DFT results

[r²SCAN+rVV10] SrCO₃(101) [Pnma]/HfZrO₄(001) [P-1] [baddeleyite (001)] interface: work of separation = 1.07 J/m², shortest distance across = 2.21 Å, interface dipole = -2.45 eV
[DFT-r2SCAN] K3LiTh2O6 (C2/m): volume = 17.4 Å³ per atom
[DFT-r2SCAN] ZrNb5C6 (C2/m): elastic constant (C11) = 563 GPa, elastic constant (C12) = 152 GPa, elastic constant (C13) = 177 GPa, elastic constant (C22) = 563 GPa, elastic constant (C23) = 177 GPa, elastic constant (C33) = 539 GPa
[r²SCAN+rVV10] Pt₂B(0001) [P6₃/mmc]/Mg₄Nb₂O₉(0001) [P-3c1] interface (remark: this method failed a lab check: work of separation): work of separation = 0.96 J/m²
[r²SCAN+rVV10 with HSE06 band edges] 1T-TiS2 (P-3m1), P on S's site, in the growth that favours it most (remark: further charges may be stable): formation energy with Fermi level in mid gap = 1.43 eV
[DD-RSH-CAM] CdBe₂Se₃ (Fdd2, #43), beryllium self-interstitial: transition level above valence band (-1/-2) = 3.05 eV, transition level below conduction band (-1/-2) = 0.80 eV
[HSE06+D3] TiAs₂O₆F₂ (P-3, #147): volume = 14.3 Å³ per atom
[DFT-r2SCAN] Ca₂Ni₄ZnP₃ (P-4m2, #115): field gradient Vzz (Ca) = 0.90 ×10²¹ V/m², field gradient's asymmetry (Ca) = 0.69, quadrupole coupling size (Ca) = 0.886 MHz, highest NQR line (Ca) = 0.180 MHz, field gradient Vzz (Zn) = 0.17 ×10²¹ V/m², field gradient's asymmetry (Zn) = 0.00
[PET-OMAD-S (machine-learned potential)] ordered Sn₀.₃Ge₀.₇ (R3m, #160): lowest optical phonon at the zone centre (negative if imaginary) = 19.39 cm⁻¹
[DFT-r2SCAN] MgCuAg (P4/nmm, #129): permittivity at 633 nm (ε1) = -14, permittivity at 633 nm (ε2) = 4.0
[DFT (LDA)] vacancy-ordered double perovskite Cs2PtBr6 (Fm-3m): calculated smallest direct gap = 1.018 eV; vs measured: optical gap 1.88 eV (powder)
[DFT-PBEsol] ordered SrBr₁.₅Cl₀.₅ (P-4m2, #115): longitudinal speed of sound in a polycrystal = 3.453 km/s, transverse speed of sound in a polycrystal = 1.646 km/s, elastic Debye temperature = 174.8 K
[DFT-r2SCAN] CaRhRuO₆ (P-31c, #163): rms displacement along one axis at 0 K (Ca) = 0.051 Å, rms displacement along one axis at 0 K (Rh) = 0.034 Å, rms displacement along one axis at 0 K (Ru) = 0.034 Å, rms displacement along one axis at 0 K (O) = 0.058 Å
[DFT-HSE06] La₄₀O₆₀ glass, lanthanum-site indium, ⟨…⟩ over sites (remark: this method missed its lab check; a learned potential made the glass): vertical level above valence band (charge -2 to -1) = 1.47 eV, vertical level below conduction band (charge -2 to -1) = 3.25 eV
[r²SCAN+U shifted to the HSE06 gap] Cd₅V₃O(PO₄)₆ (C2/c, #15): refractive index at long wavelengths = 1.77, electronic permittivity = 3.13, refractive index at 589 nm = 1.79, birefringence at long wavelengths = 0.035, birefringence at 589 nm = 0.039, Abbe number = 45
[r²SCAN+rVV10] Rh(001) on HfSiO4(101) (zircon structure) (remark: this method failed a lab check: a work of adhesion's change between two substrates): work of separation = 1.87 J/m², work of adhesion (at most twice the metal's surface energy) = 1.87 J/m², contact angle = 113 degrees
[r²SCAN shifted to the HSE06 gap] La₃NiGeS₇ (P1, #1): refractive index at 589 nm (at 33° from b) = 2.56, refractive index at 589 nm (at 20° from c) = 2.57, refractive index at 589 nm (at 24° from a) = 2.65
[a model fitted to full electron-phonon transport (PBEsol, on bands fitted to HSE06's, with spin-orbit coupling)] SrTiN₂ (P4/nmm, #129): best power factor with holes, as a mean over directions, by a model fitted to full matrix elements = 30 μW/(cm K²)
[HISS] Zr₂RuAl₃ (R-3m, #166): lowest optical phonon at the zone centre (negative if imaginary) = 115.8 cm⁻¹
[M08-SO] Ag₂HgSiS₃Te (Cm, #8), +2% (010) biaxial strain: calculated band gap = 2.86 eV
[r²SCAN+U] ZnMnF₆ (P-31c, #163): magnetisation = 0.38 T; vs measured: ZnMnF6 (LiSbF6 type, R-3): saturation moment per atom 0.359 μB (4.2 K, magnetization vs 1/H)
[DFT-r2SCAN] AcPdSbH (P3m1): resistivity times mean free path along worst axis = 36.0 ×10⁻¹⁶ Ω m²
[DFT-r2SCAN] ordered Na₀.₅Li₀.₅BC (P-3m1, #164): shear modulus = 129 GPa, Young's modulus = 301 GPa
[r²SCAN+U] Na₂LiCrF₆ (P2₁/c, #14): volume = 10.9 Å³ per atom